According to HSE (33% exact exchange) with Kumagai-Oba correction, GaAs grown at 900 °C (anion share 0.6) with Be at a doping level of 10^20.18 cm⁻³ has an acceptor energy level of 0.0205 eV.

According to r²SCAN, Ti₂MnFeCo₄ in #166 has a largest atom-resolved magnetic moment of 3.44 Bohr magnetons, a spontaneous magnetization of 1.27 T, an abs(P(E_F)) of 74 % and a ferromagnetic stabilization energy relative to the lowest competing magnetic order of 180 meV per magnetic atom.

At the the learned potential PET-MAD, at its own relaxed structure and not DFT's level, Ca₂IrAuAs₂ in #187 shows a volume after relaxation with a machine learning potential of 21.93 Å³/atom, a MLIP formation energy (MLIP-relaxed structures) of -0.868 eV/atom and an energy relative to competing phases from a machine-learning potential at its own optimized geometries of 64 meV per atom.

Experiment gives unstrained Lu (P63/mmc) a resistivity of 76.6 μΩ cm (in the basal plane, 295 K, handbook value), a resistivity of 34.7 μΩ cm (along c, 295 K, handbook value) and an electron–phonon coupling constant of 0.31. At the PBEsol level, hcp Lu (under biaxial strain of +3% in the (0001) plane, other dimensions fixed) shows a lowest zone-centre optic mode frequency (negative when imaginary) of 73.15 cm⁻¹, a phonon-limited basal-plane resistivity at 300 K of 55.36 uOhm cm, a phonon-limited electrical resistivity ρ_c at 300 K of 23.91 uOhm cm, an e-ph coupling constant of 0.517 and an electron mean free path λ (300 K) of 2.848 nm.

When MoO3 (orthorhombic alpha-MoO3, Pnma) is measured, the smallest direct gap is 3.2 eV (nanostructure, diffuse reflectance spectroscopy). According to HSE06, MoO₃-II has a calculated direct gap E_g^dir of 4.29 eV.

According to HSE06, K₅AgBi₂ in #166 has a calculated direct gap E_g^dir of 0.97 eV.

According to revTPSS, B₂NAs in #115 (+1.5% strain applied along the [110] axis) has an average volume per atom of 9.6 Å³/atom.

According to r2SCAN+U+rVV10, CsFeO₂ in #33 has a heat of formation of -1.79 eV/atom.

According to r2SCAN+rVV10, Li₃Sn₂Cl₇ in #1 has an average volume per atom of 21.6 Å³/atom.

According to r²SCAN, Fe₅SnS₈ in #166 has a largest atom-resolved magnetic moment of 3.36 Bohr magnetons, a spontaneous magnetization of 0.11 T, an abs(P(E_F)) of 25 % and a ferromagnetic stabilization energy relative to the lowest competing magnetic order of -317 meV per magnetic atom.

According to r²SCAN, Li₅Pt in #191 has a net magnetization of 0.00 μB/atom.

At the PET-OMat-S (machine-learned potential) level, hexagonal WC in P-6m2 (at 2.5 GPa) shows a lowest zone-centre optic mode frequency (negative when imaginary) of 574.5 cm⁻¹.

According to r²SCAN, Be9N in R-3m has a ρ_calc of 1.86 g/cc, a decomposition energy ΔE_d (compound minus competing phases) of 281 meV per atom, a cohesion energy of 3.92 eV/atom and a DOS(E_F) of 0.05 per eV per atom.

According to r²SCAN, LiV2HO2 in P-3m1 has a net magnetization of 0.00 μB/atom.

At the r²SCAN level, Sc₂Rh₂In in #127 shows a ρ_calc of 7.51 g/cc, a decomposition energy ΔE_d (compound minus competing phases) of 107 meV per atom, a cohesion energy of 5.09 eV/atom and a DOS(E_F) of 0.70 per eV per atom.

At the r2SCAN+rVV10 level, ordered LiSn₀.₅Ge₀.₅S₂ in #40 shows a ρ_calc of 3.33 g/cc, a decomposition energy ΔE_d (compound minus competing phases) of 19 meV per atom and a cohesion energy of 3.77 eV/atom.

In the lab, VOCl (Pmmn) shows a formation enthalpy of -149 kcal/mol. At the PBE level, VOCl in Pmmn shows a heat of formation of -1.81 eV/atom.

As measured, unstrained C (Fd-3m) has a volume of 5.67 Å³/atom (diffraction). According to PET-MAD-S 1.6 (machine-learned potential), C in Fd-3m (+2% biaxial strain in the (001) plane) has an average volume per atom of 5.8 Å³/atom.

At the r2SCAN+rVV10 level, half-Heusler YNiSb shows a net magnetization of 0.00 μB/atom.

At the PET-OMat-S (machine-learned potential) level, ThCr2Si2-type BaPd₂As₂ shows a lowest zone-centre optic mode frequency (negative when imaginary) of -43.88 cm⁻¹.

According to PBEsol, ordered Ge₀.₅Sn₀.₅TiO₄ in #160 has an average volume per atom of 24.5 Å³/atom.

According to SevenNet-l3i5 (machine-learned potential), MoNbAlC in #187 has a lowest zone-centre optic mode frequency (negative when imaginary) of 61.72 cm⁻¹.

In the lab, V2O5 (Pmmn) shows a smallest direct gap of 2.3 eV (powder, diffuse reflectance). At the HSE06 level, V₂O₅ in #80 shows a calculated direct gap E_g^dir of 4.52 eV.

According to r²SCAN, WHfC₂ in #187 has an average volume per atom of 11.5 Å³/atom.